Simulation summary

Task: estimate the PET-OMat-S+D3(BJ) (machine-learned potential) result for a freestanding sheet of Mo1 Se4 W1 (C2/m, #12) (1-layer-thick film).
Answer: cleavage energy 0.55 J/m²

Q: What does r²SCAN+rVV10 give for As2 Ca1 In2 (P6₃/mmc, #194)?
A: The calculated band gap is 0.38 eV.

Q: What does r²SCAN+rVV10 give for Nb1 O10 P2 V1 (P4/n, #85)?
A: The formation energy is -2.59 eV per atom.

Q: What does optB88-vdW give for Mg1 Se2 Zn1 (R3m, #160)?
A: The formation energy is -0.99 eV per atom.

Q: What does GGA-PBE give for BeZnSe2 (R3m) (+1% biaxial strain in the (0001) plane)?
A: The hole mass (harmonic mean over directions) is 0.340 m_e.

As measured, PdS2 (Pbca) has a density of 4.75 g/cm³.
Task: estimate the r²SCAN+rVV10 result for orthorhombic palladium disulfide.
Answer: density 4.95 g/cm³, energy above competing phases -30 meV/atom and cohesive energy 3.88 eV/atom

As measured, V (Im-3m) has a shear modulus of 46.7 GPa (A2), a Young's modulus of 130 GPa (293 K), a C11 of 228 GPa (single crystal, 300 K), a C12 of 120.17 GPa (bcc, single crystal, 300 K), a C44 of 43.1 GPa (bcc, single crystal) and a Poisson's ratio of 0.36 (commercial-purity metal).
Task: estimate the PET-OMat-S (machine-learned potential) result for V (Im-3m).
Answer: shear modulus (Hill average) 11.83 GPa, Young's modulus (Hill average) 34.67 GPa, elastic constant C11 236.1 GPa, elastic constant C12 130.8 GPa, elastic constant C44 1.16 GPa and Poisson's ratio (Hill average) 0.465

Q: What does r²SCAN give for Bi2 K1 Li1 (P4/mmm, #123)?
A: The volume is 28.9 Å³ per atom.